Calculated properties

In experiments on NiP (Pbca), the volume is 12.72 Å³/atom (diffraction). NiP [Pbca] (compare: mixture) was studied in LDA, where its volume in LDA equals 11.95 Å³ per atom and its formation energy in LDA equals -0.564 eV per atom.